First-principles data

Calculations on Ir2Ni2Tb2As3 (I-4m2) with r2SCAN (remark: 4f moments left out) yield a net magnetic moment of 0.00 μB/atom.

With r²SCAN+rVV10, we obtain for VLi2OF5 (Imm2) a net magnetic moment of 0.00 μB/atom.

Calculations on double perovskite InBa2SbO6 with HSE06 yield a net magnetic moment of 0.00 μB/atom.

Calculations on Mn2Li6O5 (P-1) with r2SCAN yield a net magnetic moment of 0.00 μB/atom.

Calculations on NiMg2LiO4 (P4/mmm) with r²SCAN+U yield a net magnetic moment of 0.21 μB/atom.

With PBEsol, we obtain for RhScLiGe (F-43m) a net magnetic moment of 0.00 μB/atom.

With r²SCAN+U+rVV10, we obtain for TiMnCsBr6 (P3m1) (remark: the magnetic order is undecided) a net magnetic moment of 0.00 μB/atom.

With r2SCAN, we obtain for SnRhLu (P-62m) a net magnetic moment of 0.00 μB/atom.

With r²SCAN+U, we obtain for AlCeF6 (R-3) (remark: the magnetic order is undecided) a net magnetic moment of 0.12 μB/atom.

With HSE06, we obtain for MgAgF3 (R-3) a net magnetic moment of 0.00 μB/atom.

Calculations on SiO2 (F-43m) with r2SCAN yield a net magnetic moment of 0.00 μB/atom.

Calculations on CuYGe (P6_3/mmc) with r2SCAN yield a net magnetic moment of 0.00 μB/atom.

Calculations on In2CdY (P4/mmm) with r2SCAN yield a net magnetic moment of 0.00 μB/atom.

Calculations on CuTeSBr (P2_1/c) with r²SCAN+rVV10 yield a net magnetic moment of 0.00 μB/atom.

With r2SCAN, we obtain for SrAs4 (P41212) a net magnetic moment of 0.00 μB/atom.

Experiment gives GaCoMn2 (F-43m) a saturation moment per atom of 0.5125 μB (polycrystal, 5 K, SQUID VSM magnetisation). With r2SCAN, we obtain for GaCoMn2 (P4_122) a net magnetic moment of 0.00 μB/atom.

Calculations on Zr6FeAl2 (P-62m) with PBE yield a net magnetic moment of 0.00 μB/atom.

Calculations on Cs5CoCl4F4 (Pm) with r2SCAN yield a net magnetic moment of 0.00 μB/atom.

With r²SCAN+rVV10, we obtain for K2MgCr2O8·2H2O (P-1) a net magnetic moment of 0.00 μB/atom.

Calculations on Zn3CdO4 (Pmn2_1) with r²SCAN+rVV10 yield a net magnetic moment of 0.00 μB/atom.

Calculations on SnAu2Th2 (P4/mbm) with r2SCAN yield a net magnetic moment of 0.00 μB/atom.

With r²SCAN+U, we obtain for AgNiAsO4 (R-3) a net magnetic moment of 0.00 μB/atom.

With r2SCAN, we obtain for Na2Ba4O6 (R3m) a net magnetic moment of 0.00 μB/atom.

Calculations on Zn2GeMo2O8 (P6_3cm) with r2SCAN yield a net magnetic moment of 0.00 μB/atom.

Calculations on rock-salt AgBr with r²SCAN+rVV10 yield a net magnetic moment of 0.00 μB/atom.

With vdW-DF3-opt2, we obtain for ZrO2 (Pbcn) a net magnetic moment of 0.00 μB/atom.

Calculations on RuAs (Pnma) with PBEsol yield a net magnetic moment of 0.00 μB/atom.

With r2SCAN, we obtain for In4Rh4Y (R-3m) a net magnetic moment of 0.00 μB/atom.

Calculations on RhCu2LuS4 (Pmc2_1) with r2SCAN yield a net magnetic moment of 0.00 μB/atom.

Calculations on Ga6Zn7 (R-3) with LDA yield a net magnetic moment of 0.00 μB/atom.

With PBE, we obtain for YTe (P6_3/mmc) a net magnetic moment of 0.00 μB/atom.

With r²SCAN+rVV10, we obtain for Cu3CsO2 (P-3m1) a net magnetic moment of 0.00 μB/atom.